First-principles data

Calculations on copper manganite in Imma, No. 74 with r²SCAN+U yield a zz component of the Cu electric-field-gradient tensor in its principal axis system of 2.34 ×10²¹ V/m², a η<sub>Q</sub>(Cu) of 0.44, a Cu NQCC (absolute value) of 12.5 MHz and a highest NQR transition frequency for Cu of 6.43 MHz.
With r2SCAN, we obtain for BNbOs in Pbam, No. 55 an average Bader charge of Nb of 1.45 e, an average Bader charge of Os of -0.73 e and an average Bader charge of B of -0.71 e.
With MACE-MPA-0 (machine-learned potential), we obtain for AlSn3Cu2 in Fmm2 a lowest zone-center optical phonon frequency (negative if imaginary) of 50.95 cm⁻¹.
With r²SCAN+rVV10, we obtain for MgSO4·5H2O in P-1 an E<sub>form</sub> of -1.39 eV per atom.
With r2SCAN, we obtain for Sr3MoO6 in P21/c (-1% biaxial strain in the (100) plane) a cell parameter a of 5.845 Å, a b of 6.018 Å, a length of lattice vector c of 10.07 Å, a mass per unit volume of 5.152 g/cm3, a mean distance to the closest neighbouring atom of 2.090 Å and a shortest O–neighbor distance in the first coordination shell of 1.920 Å.
With r2SCAN, we obtain for Al<sub>4</sub>Pt<sub>2</sub>Zr in Pnma, No. 62 an unscreened Drude plasma frequency ħω_p of 3.50 eV, a minimum principal-axis bare plasma energy ħω_p,min of 1.66 eV, a lowest plasmon energy of 18.27 eV, a solar absorptivity of the opaque material of 46 %, a fraction of daylight transmitted by a 10-nm-thick film of 24 % and a spectral extent of optical hyperbolicity of 0.00 eV.
Calculations on BaSc3(BO3)4 in R32 with r2SCAN yield an average Ba vibrational frequency ω<sub>av</sub> of 103 cm⁻¹, an average Sc vibrational frequency ω<sub>av</sub> of 236 cm⁻¹, an average B vibrational frequency ω<sub>av</sub> of 852 cm⁻¹ and an average O vibrational frequency ω<sub>av</sub> of 462 cm⁻¹.
Calculations on In<sub>4</sub>Ni<sub>2</sub>Tb<sub>5</sub> in Pbam, No. 55 with r2SCAN yield a free-carrier plasma frequency of 2.82 eV, an rms band velocity at the Fermi level of 3.24 ×10⁵ m/s, a ρ<sub>0</sub> × λ of 22.4 ×10⁻¹⁶ Ω m², a minimum plasma frequency of 1.79 eV, a Drude plasma energy (maximum over directions) of 3.86 eV and a ρ<sub>0λ</sub> along the best axis of 14.0 ×10⁻¹⁶ Ω m².
With LDA, we obtain for GaB3As3Sb in P3m1 (remark: without LO-TO splitting) a top zone-centre optical mode of 668 cm⁻¹.
Calculations on Al<sub>4</sub>Au<sub>4</sub>Mg<sub>3</sub> in Immm, No. 71 with r2SCAN yield a R(450 nm) of 65 %, a R(550 nm) of 71 %, a R(633 nm) of 73 % and a R(650 nm) of 73 %.
With r2SCAN, we obtain for B<sub>2</sub>CaO<sub>6</sub>Y in R-3, No. 148 an E<sub>form</sub> of -2.97 eV per atom.
As measured, CsBrF6 (R-3) has a volume of 17.48 Å³/atom (diffraction). With revTPSS, we obtain for cesium hexafluorobromate(V) in R-3m, No. 166 a V/N of 19.5 Å³ per atom.